First-principles data

r2SCAN with HSE06 band edges gives Ce on Cd's site in CdSiP2 (space group I-42d) a transition level ε(+1/0) measured from the VBM of 1.93 eV and a transition level ε(+1/0) measured down from the CBM of 0.08 eV. When NdAlO3 (R-3c) is measured, the volume is 10.69 Å³/atom (diffraction). r2SCAN, at 300 K with vibrations predicts that rhombohedral neodymium aluminum oxide (space group R-3c) has a r2SCAN volume at 300 K including vibrational effects of 10.74 A^3/atom. DFT-r2SCAN gives a neutral sulfur monovacancy in monoclinic ordered GeSe0.8S0.2 (space group C2/m) a total magnetic moment difference (cell with one vacancy minus perfect cell) of 0.00 μB. DFT-r2SCAN predicts that the (331) surface of Fe3Al (space group Fm-3m) has a γ_surf of 2.29 J/m^2. DFT-PBEsol gives orthorhombic Ag1 I5 Na4 (space group Immm) a min. optical phonon freq. at Γ (imag. as negative) of -25.89 cm⁻¹. r2SCANh predicts that monoclinic ordered LiSrSb0.75As0.25 (space group Pm) has a calculated band gap of 1.57 eV. r2SCAN+rVV10 gives Sc3HfBi4 (space group Cmmm) a mean imaginary part of the interband dielectric function from 800 to 2500 nm of 12. Measurements on Br1 Ga1 Te1 (phase not stated) find a density of 4.83 g/cm³. r2SCAN+rVV10 gives orthorhombic Br1 Ga1 Te1 (space group Cmc21) an E_hull of 0.0 meV atom⁻¹, a cohesive energy of 3.01 eV atom⁻¹, a ρ of 4.97 g/cc and a formation energy E_f calculated with spin–orbit coupling (SOC) of -0.665 eV atom⁻¹. DFT-r2SCAN predicts that orthorhombic Fe2 Ir1 Pt2 (space group Immm) has a d ln μ/d ln V of the magnetic moment μ of 0.62 and a bulk modulus of 225 GPa. r2SCAN+U gives monoclinic O7 W2 Y2 (space group C2/m) a V/N of 12.4 A^3/atom. DFT-HSE06 gives monoclinic Cu1 Na2 O6 Pt2 (space group C2/m) a calculated band gap of 3.43 eV. DFT-HSE06 predicts that Ba2CaTe3 (space group P-3m1) has a CBM effective mass of 0.37 m_0. r2SCAN+rVV10 shifted to the HSE06 gap predicts that Na4RaSb2 (space group R-3m) has a calculated E_onset − Eg of 0.04 eV, a direct absorption edge (α = 10 μm⁻¹) of 2.08 eV, an α_dir(589 nm) of 12 per μm and a photovoltaic efficiency limit of a 0.5 μm film from direct optical transitions of 31.1 %. r2SCAN+rVV10 gives cubic VH2(111)/tetragonal Cu2HgSiTe4(001) (remark: this method failed a lab check: work of separation) an interfacial work of separation of 0.559 J/m^2. In experiments on Ca1 O6 Sr2 W1 (P21/c), the optical gap is 3.6 eV (at room temperature, from the onset of optical absorption). DFT-r2SCAN predicts that orthorhombic Ca1 O6 Sr2 W1 (space group Pmmn) has a r2SCAN band gap without spin-orbit coupling of 3.31 eV. DFT-r2SCAN predicts that monoclinic Co2 Ti3 Zr2 (space group C2/m) has a minimum Ti–Co interatomic distance of 2.35 angstrom and a minimum Zr–Co interatomic distance of 2.86 angstrom. DD-PBE0 predicts that Y2O2Te (space group P-3m1) has a calculated band gap of 1.61 eV. DFT-PBEsol gives Cd4MgSeTe4 (space group R3m) a CBM effective mass of 0.08 m_0. DFT-r2SCAN predicts that monoclinic N1 O1 Zr4 (space group C2/c) has an imaginary dielectric function ε2 (interband only) at 3 eV of 12 and an imaginary dielectric function ε2 (interband only) at 5 eV of 6.5. RPBE predicts that cubic B6 Na1(111) (space group Pm-3m) has a ΔE_ads of undissociated N2 at the RPBE level of -0.06 eV. r2SCAN+rVV10 gives orthorhombic CuTe(001)/TiO2(110) [P42/mnm] (remark: this method failed a lab check: work of separation) an interfacial work of separation of 0.310 J/m^2. r2SCAN+rVV10 gives orthorhombic O7 Se1 Te2 (space group Pmn21) a valence band DOS mass of 2.0 m_0, a valence-band effective DOS at 300 K of 7.1e+19 cm⁻³ and an energy separation between the two highest valence bands of 0.41 eV. r2SCAN + SOC predicts that negative charge carriers (e⁻) in orthorhombic Al1 S3 Y1 (space group Pnma) has a (S²σ/τ)_max at T = 300 K subject to abs(S) ≥ 100 μV/K of 19 ×10¹⁰ W/(m K² s). DFT-r2SCAN predicts that orthorhombic Co5 Fe1 Sc6 (space group Immm) has an incompressibility of 98 GPa. r2SCAN+U gives monoclinic F5 Fe1 Zn1 (space group P21/c) a ⟨q_Bader⟩(Zn) of 1.55 e, a ⟨q_Bader⟩(Fe) of 2.17 e and a ⟨q_Bader⟩(F) of -0.74 e. DFT-r2SCAN gives a dilute fluorine-on-carbon substitution in vanadium aluminium carbide MAX phase (space group P63/mmc) (remark: with a chemical potential of -1.49 eV for the replaced atom) an E_sol relative to the pure solute element of -0.92 eV. DFT-r2SCAN predicts that monoclinic Ca1 O3 Pd1 Sr1 (space group C2/m) has a V/N of 14.1 A^3/atom. PBEsol+DMFT gives an antimony-on-indium substitution in Ni3Sn-type Ni3In (substitution level 1/6) a largest persistent d-electron local moment in the paramagnet of 0.163 μB and a maximum equal-time d-shell moment of 1.002 μB. DFT-r2SCAN gives Ba3Rh2RuO9 (space group R3m) a rate of change of the band gap with pressure of -15.0 meV/GPa, a calculated band gap volume deformation potential of 1.61 eV, a calculated rate of change of the minimum vertical gap with the natural logarithm of volume of 2.75 eV, a d ln μ/d ln V of the magnetic moment μ of 2.31 and a bulk modulus of 107 GPa. B1WC gives monoclinic ordered In0.5Ga0.5P0.25Sb0.75 (space group Cm) (pressure: 1.5 GPa) a calculated smallest valence-to-conduction band gap at the same k-point of 0.749 eV. r2SCAN + SOC predicts that monoclinic Ba6 Pd1 S5 (space group C2/m) has a valence-band spin-splitting energy of 0.00 meV, an α (VB spin splitting) of 0.00 eV Å, a conduction-band spin splitting Δc of 0.00 meV and a coefficient α of the linear-in-k spin splitting in the conduction band of 0.00 eV Å. DFT-r2SCAN predicts that trigonal Lu1 O6 Rb3 Sb2 (space group P-3m1) has a Vzz at the Lu nucleus of -1.29 ×10²¹ V/m², a ηQ(Lu) of 0.00, an absolute value of the nuclear quadrupole coupling constant of lutetium of 109 MHz, a position of the highest-frequency peak in the lutetium NQR spectrum of 23.3 MHz, a Vzz at the Sb nucleus of -30.2 ×10²¹ V/m² and a ηQ(Sb) of 0.00.